Simulation summary

[PBEsol+DMFT] RuIrO4 (I41md), (110) surface, 11.2 Å film: electronic specific heat coefficient C_el/T = 12.654 mJ/(mol K²)
[r²SCAN] BaMg2AuGa (I4mm): energy above hull (E_hull) = 44 meV/atom, cohesive energy (E_coh) = 2.84 eV per atom, electronic density of states at the Fermi level N(E_F) = 0.73 per eV per atom, γ_band = 8.60 mJ/(mol K²), ρ = 5.90 g/cm^3, ΔE_f with SOC = -0.504 eV per atom
[a learned potential, harmonic, at constant volume, without any electrons' part, on a structure that the potential relaxed and DFT didn't] Na2CuZrO4 (C2/m, monoclinic): lattice specific heat C_v at 298 K (harmonic phonons, ML potential) = 162.4 J/(mol K)
[r2SCAN+U, quasi-harmonic to first order, at constant pressure, with the electrons' part, if any] Cr4SiSe8 (F-43m): C_p(300 K) from r2SCAN+U = 304 J/(mol K)
[r²SCAN] Ti3FeAl3Si2 (P-62m, hexagonal): energy above hull (E_hull) = 105 meV/atom, cohesive energy (E_coh) = 4.80 eV per atom, electronic density of states at the Fermi level N(E_F) = 0.58 per eV per atom, γ_band = 12.42 mJ/(mol K²), ρ = 4.22 g/cm^3
[PBEsol+DMFT] MnFe7 (Fm-3m, cubic), at the lattice parameters of MnNi7: electronic specific heat coefficient C_el/T = 87.36 mJ/(mol K²)
[r²SCAN] Ba3Ga2 (P6_3/m, hexagonal): energy above hull (E_hull) = 63 meV/atom, cohesive energy (E_coh) = 2.70 eV per atom, electronic density of states at the Fermi level N(E_F) = 0.61 per eV per atom, γ_band = 7.20 mJ/(mol K²), ρ = 4.62 g/cm^3
[r²SCAN] FeB2 (Pnma, orthorhombic): phonon contribution to the entropy (T = 50 K) = 0.3 J/(mol K), phonon contribution to the entropy (T = 100 K) = 2.7 J/(mol K), phonon contribution to the entropy (T = 200 K) = 15.3 J/(mol K), phonon contribution to the entropy (T = 298 K) = 31.2 J/(mol K), phonon contribution to the entropy (T = 600 K) = 71.4 J/(mol K), phonon contribution to the entropy (T = 1000 K) = 106.5 J/(mol K)
[r²SCAN] SrIr4Ga6 (P-6m2, hexagonal): energy above hull (E_hull) = 67 meV/atom, cohesive energy (E_coh) = 4.82 eV per atom, electronic density of states at the Fermi level N(E_F) = 0.31 per eV per atom, γ_band = 8.0 mJ/(mol K²), ρ = 11.43 g/cm^3, ΔE_f with SOC = -0.505 eV per atom
[r²SCAN] Fe2Ni3Zn (P4/mmm): energy above hull (E_hull) = 19 meV/atom, cohesive energy (E_coh) = 4.26 eV per atom, electronic density of states at the Fermi level N(E_F) = 0.48 per eV per atom, γ_band = 6.78 mJ/(mol K²), ρ = 8.64 g/cm^3
[r2SCAN+rVV10] CrTiTe4 (C2/m, monoclinic): energy above hull (E_hull) = 14 meV/atom, cohesive energy (E_coh) = 3.71 eV per atom, electronic density of states at the Fermi level N(E_F) = 0.35 per eV per atom, γ_band = 4.98 mJ/(mol K²), ρ = 6.30 g/cm^3, ΔE_f with SOC = -0.595 eV per atom
[PBEsol+DMFT] Pt2Rh3Au4 (Fmm2): electronic specific heat coefficient C_el/T = 54.459 mJ/(mol K²)
[r²SCAN] YGe3 (Cmcm, orthorhombic): energy above hull (E_hull) = 43 meV/atom, cohesive energy (E_coh) = 4.41 eV per atom, electronic density of states at the Fermi level N(E_F) = 0.30 per eV per atom, γ_band = 2.80 mJ/(mol K²), ρ = 6.16 g/cm^3
[r²SCAN] FePd6Cu2 (Fmmm, orthorhombic): energy above hull (E_hull) = 0.0 meV/atom, cohesive energy (E_coh) = 4.26 eV per atom, electronic density of states at the Fermi level N(E_F) = 0.43 per eV per atom, γ_band = 9.18 mJ/(mol K²), ρ = 10.87 g/cm^3
[PBEsol+DMFT] KFeAs (P4/nmm): electronic specific heat coefficient C_el/T = 8.919 mJ/(mol K²)
[r²SCAN] ZrF4 (P-1, triclinic): phonon contribution to the entropy (T = 50 K) = 7.0 J/(mol K), phonon contribution to the entropy (T = 100 K) = 26.5 J/(mol K), phonon contribution to the entropy (T = 200 K) = 71.0 J/(mol K), phonon contribution to the entropy (T = 298 K) = 108.5 J/(mol K), phonon contribution to the entropy (T = 600 K) = 186.5 J/(mol K), phonon contribution to the entropy (T = 1000 K) = 248.0 J/(mol K) [experiment: ZrF4 (C2/c): standard entropy 104.6 J/(mol K) (298.15 K, evaluated compilation)]
[r²SCAN] TiV2B (Cmcm, orthorhombic): energy above hull (E_hull) = 96 meV/atom, cohesive energy (E_coh) = 5.46 eV per atom, electronic density of states at the Fermi level N(E_F) = 0.84 per eV per atom, γ_band = 7.88 mJ/(mol K²), ρ = 5.47 g/cm^3
[r²SCAN] Ba2Au4Sn3Bi (P-4m2, tetragonal): energy above hull (E_hull) = 12 meV/atom, cohesive energy (E_coh) = 3.60 eV per atom, electronic density of states at the Fermi level N(E_F) = 0.45 per eV per atom, γ_band = 10.6 mJ/(mol K²), ρ = 9.99 g/cm^3, ΔE_f with SOC = -0.618 eV per atom
[r²SCAN] MnCo2 (Cmcm, orthorhombic): energy above hull (E_hull) = 16 meV/atom, cohesive energy (E_coh) = 4.36 eV per atom, electronic density of states at the Fermi level N(E_F) = 0.44 per eV per atom, γ_band = 3.12 mJ/(mol K²), ρ = 8.17 g/cm^3
[r²SCAN] Cu2CoGa (F-43m): energy above hull (E_hull) = 61 meV/atom, cohesive energy (E_coh) = 3.88 eV per atom, electronic density of states at the Fermi level N(E_F) = 0.34 per eV per atom, γ_band = 3.16 mJ/(mol K²), ρ = 8.87 g/cm^3
[PBEsol+DMFT] SbAuNiSn (P3m1): electronic specific heat coefficient C_el/T = 4.316 mJ/(mol K²)
[r²SCAN] Sc2MnGa3 (P6_3/mmc, hexagonal): energy above hull (E_hull) = 0.0 meV/atom, cohesive energy (E_coh) = 3.87 eV per atom, electronic density of states at the Fermi level N(E_F) = 0.34 per eV per atom, γ_band = 4.80 mJ/(mol K²), ρ = 5.72 g/cm^3
[r²SCAN] Ti2Ir3Pt3 (Pmmm, orthorhombic): energy above hull (E_hull) = 3 meV/atom, cohesive energy (E_coh) = 6.83 eV per atom, electronic density of states at the Fermi level N(E_F) = 0.43 per eV per atom, γ_band = 8.08 mJ/(mol K²), ρ = 17.9 g/cm^3, ΔE_f with SOC = -0.844 eV per atom
[first-order quasi-harmonic phonons in HSE06 (with r2SCAN's k-mesh correction)] MgBeAl2Si2N6 (P1, triclinic): orientationally averaged CLTE at room temperature calculated with HSE06 = 3.9 ppm/K, average linear CTE (300–1000 K, HSE06) = 5.8 ppm/K, average Grüneisen parameter at room temperature (HSE06) = 0.95, rate of pressure rise with temperature at constant volume (HSE06, 300 K) = 2.32 MPa/K, Reuss bound on the bulk modulus at room temperature calculated with the HSE06 hybrid functional = 199.6 GPa, constant-pressure heat capacity C_p at room temperature (HSE06) = 175 J/(mol K)